DFT results

Within HSE06, CaCr2O4 in Cmcm is found to have a magnitude of the largest Cr magnetic moment within atomic spheres of 2.42 μ_B. In experiments on CaCr2O4 (Pnma), the ordered moment is 2.88 μB (for Cr, 1.5 K, neutron powder diffraction).